DFT results

With r2SCAN+rVV10, we obtain for Ba₂AuSe in Cmcm an absorption cross section per unit volume of a small sphere in water from 400 to 700 nm of 10 μm²/μm³ and an absorption cross section per unit volume of a small sphere in water from 700 to 1350 nm of 18 μm²/μm³. Calculations on Ag₆SnF₁₂ in R3̄ with DFT (r2SCAN) yield a N(E_F) including spin-orbit coupling of 0.42 per eV per atom. With DFT (r2SCAN), we obtain for TlLa3O6 in Cmc21 an electron effective mass along c of 0.58 m₀, an electron effective mass along the b axis of 0.80 m₀ and an electron mass parallel to the a-axis of 0.92 m₀. Calculations on K₂ErPuTe₄ in P2/m with r2SCAN+rVV10 yield a volume of 35 A^3/atom. Calculations on Ge₂N₂O in I4/mmm with hybrid DFT (HSE06) (remark: doubtful) yield a calculated band gap E_g of 0.5 eV. With DFT (r2SCAN), we obtain for Zn₅Ga₂Al in Pbam a Zn 3d orbital occupancy per atom of 10, an occupied Zn 3d band centre relative to E_F of -7.93 eV, a Ga 4s orbital occupancy per atom of 1.5, an occupied Ga 4s band centre relative to E_F of -6.53 eV, a Ga 4p orbital occupancy per atom of 3.0 and an occupied Ga 4p band centre relative to E_F of -4.18 eV. With hybrid DFT (HSE06), we obtain for C₁₂H₂₈Cl₂CuN₄O₁₀ in P1̄ a calculated band gap E_g of 3.6 eV. Calculations on Li₂HgSiSSe₃ in P1 (P1 order with 67% unlike pairs) with hybrid DFT (HSE06) yield a ρ of 4.526 g/cc and an average nearest-neighbor distance of 2.326 angstrom. With r2SCAN+rVV10, we obtain for the (001) surface of CsTmSiS4 in P212121 (ending in Cs over S, from the bulk band edges) (remark: 4f levels left out) a surface ionization energy of 3.9 eV. Calculations on Li₂RuO₄ in P4₁22 with DFT (r2SCAN) yield a ruthenium electric field gradient (V_zz) of -9.06 ×10²¹ V/m², an EFG asymmetry parameter η at the Ru site of 0.46, an unsigned quadrupole coupling constant (QCC) of Ru of 101 MHz and a highest-frequency Ru NQR line of 29.1 MHz. With HSE06 + spin-orbit coupling, we obtain for an InGaAs (In content 68.75%)/GaAsSb (Sb content 50%) heterostructure on InAs₀.₂₅P₀.₇₅(001) a valence band offset E_v(In₀.₆₈₇₅Ga₀.₃₁₂₅As) − E_v(GaAs₀.₅Sb₀.₅) of -0.359 eV and a calculated bandgap of In₀.₆₈₇₅Ga₀.₃₁₂₅As of 0.459 eV. With r2SCAN+rVV10, we obtain for CsPrS₂ in R3̄m an in-plane (ab) electron effective mass of 0.47 m₀ and an electron effective mass along c of 0.62 m₀. With hybrid DFT (HSE06), we obtain for Ba₅Sb₂OSe in P4/mmm a volume of 37 A^3/atom. With hybrid DFT (HSE06), we obtain for CsErNb₆Br₁₈ in P3̄1c (remark: 4f levels left out) a calculated lowest direct bandgap of 1.37 eV. With DFT (r2SCAN), we obtain for enargite-type copper thiophosphate (-1.5% biaxial strain in the (010) plane) a volume of 17 A^3/atom. Measurements on unstrained Cu3PS4 (Pmn21) find a volume of 17.52 Å³/atom (diffraction). With hybrid DFT (HSE06), we obtain for BaAgScS₃ in Pnma a calculated band gap E_g of 1.9 eV. Calculations on Ca2Cr2O5 in P4/mmm (on the lattice of Ca2Ti2O5) with hybrid DFT (HSE06) yield a net spin moment of 0.7 μB per atom. Calculations on the (10-11) surface of YNi2 in P6/mmm (no spin) with DFT (LDA) yield a work function φ of 4.0 eV. Calculations on Sr₂La₂O₅ in Cmce with an estimate of Ce³⁺'s light (PBEsol ΔSCF and a learned potential's force constants, scaled to measurement) yield an estimated E_em (Ce³⁺, 5d→4f) of 2.31 eV. Calculations on I41/amd YPO4(100) on P3121 BaZnO2(10-10) with r2SCAN+rVV10 with HSE06 band edges yield a valence band offset E_v(YPO₄) − E_v(BaZnO₂) of -0.813 eV and a conduction band offset E_c(YPO₄) − E_c(BaZnO₂) of 3.08 eV. With DFT (r2SCAN), we obtain for Ti₃MnRu₂Al₃ in P6̄2m an aluminum electric field gradient (V_zz) of 1.13 ×10²¹ V/m², an EFG asymmetry parameter η at the Al site of 0.60, an unsigned quadrupole coupling constant (QCC) of Al of 4.01 MHz and a highest-frequency Al NQR line of 1.13 MHz. Calculations on Ba2AgAs in R-3m with PET-OMat-S+D3(BJ) (machine-learned potential) yield a bulk modulus B of 22 GPa. With PET-OMat-S (machine-learned potential), we obtain for YScAlN₃ in P3m1 (-1% uniaxial strain along [0001]) a direction-averaged lattice contribution to the thermal conductivity at 300 K of 6.979 W m-1 K-1, a lattice contribution to the thermal conductivity normal to the c axis at 300 K of 6.832 W m-1 K-1, a lattice contribution to the c-axis thermal conductivity at 300 K of 7.274 W m-1 K-1 and a κ_l,avg (300 K, no isotope scattering) of 6.980 W m-1 K-1. Calculations on Ca₂PtZn₄Ge₃ in P4̄m2 with DFT (r2SCAN) yield a L* (CIELAB colour) of 75, an a* of 1, a CIE b* of -3 and a CIELAB chroma C* of 3.